First-principles data

| Compound | Space group | System | Functional | Remark | Result | experiment |
|---|---|---|---|---|---|---|
| film of RuS2 (100) [Pa-3] on SrZrO3 (010) [Pnma] | - | - | r²SCAN+rVV10 with HSE06 band edges | - | valence offset (film less substrate) 0.895 eV; conduction offset (film less substrate) -2.66 eV | - |
| Cu4MgO5 | C2/c, monoclinic | - | r2SCAN meta-GGA | - | bulk modulus 114 GPa | - |
| MgCdTe2 | Amm2, orthorhombic | (010) surface plane, outermost layer a half layer of CdTe, subsurface MgTe | r²SCAN+rVV10 | - | surface energy 0.4 J/m2 | - |
| Rh5Zn4Si | P4/mmm, tetragonal | - | r2SCAN meta-GGA | - | electrons per atom (filled shells, Rh 4d) 8.7; band centre from the Fermi level (filled shells, Rh 4d) -2.46 eV; electrons per atom (filled shells, Zn 3d) 10; band centre from the Fermi level (filled shells, Zn 3d) -6.90 eV; electrons per atom (filled shells, Si 3p) 2.7; band centre from the Fermi level (filled shells, Si 3p) -5.19 eV | - |
| CaAg4Al | Cmmm, orthorhombic | - | r2SCAN meta-GGA | - | shear modulus 30.3 GPa; Young's modulus 80.5 GPa; Poisson ratio 0.33; density 6.88 g/cm³; hydrostatic bulk modulus 77.2 GPa; universal anisotropy index 0.13 | - |
| Eu6AsO12 | R-3 | - | r2SCAN meta-GGA | - | magnetisation 1.56 T; spin polarisation at Fermi level 100 % | - |
| C4H10Cl2CuN2O4 | C2/c | - | r²SCAN+rVV10 | - | electrons per atom (filled shells, C 2p) 2.3; band centre from the valence band top (filled shells, C 2p) -5.97 eV; electrons per atom (filled shells, O 2p) 4.9; band centre from the valence band top (filled shells, O 2p) -4.13 eV; electrons per atom (filled shells, Cl 3p) 5.6; band centre from the valence band top (filled shells, Cl 3p) -1.66 eV | - |
| Ag4Zn2Ga5 | C2/m, monoclinic | - | r2SCAN meta-GGA | - | unscreened plasma energy of free electrons 7.66 eV; least unscreened plasma energy over polarisations 6.54 eV; lowest plasmon 11.60 eV; plasmonic quality −ε1/ε2 at 633 nm 1.5; sunlight absorbed by an opaque piece 17 %; daylight through a 10 nm film 18 % | - |
| Lu2S3 | Pnma, orthorhombic | -1% uniaxial deformation along [001] | HSEsol | - | computed smallest direct gap 1.400 eV | - |
| film of SrTe (100) [Fm-3m] on GaBO3 (10-14) [R-3c] | - | - | r²SCAN+rVV10 with HSE06 band edges | - | valence offset (film less substrate) 3.93 eV; conduction offset (film less substrate) -0.181 eV | - |
| IrNb4S8 | P63/mmc | 193Ir Mössbauer spectrum | r2SCAN meta-GGA | - | isomer shift against Ir metal (Ir) -1.33 mm/s | - |
| CdAsP | C2, monoclinic | - | BEEF-vdW | doubtful: it includes the strain energy of another functional's geometry | energy of formation 0.2 eV/atom | - |
| WOCl4 | I4, tetragonal | - | DFT (PBE) | - | lattice constant a 9.645 Å; lattice constant c 3.994 Å | a = 8.48, c = 3.995 Å (crystal structure determination) |
| HfS2 | R-3m, rhombohedral | at 300 kelvin | r²SCAN+rVV10 | - | median speed (heat carriers along the best direction) 2.6 km/s; median lifetime (heat carriers along the best direction) 18 ps | - |
| CoSb2O6 | P-31m, trigonal | at 600 kelvin | r²SCAN+U | - | frequency below which heat is carried (50%) 83 cm-1; frequency below which heat is carried (90%) 299 cm-1 | - |
| YNi2SiP | I4mm, tetragonal | - | vdW-DF-cx | - | volume 14 Å³/atom | - |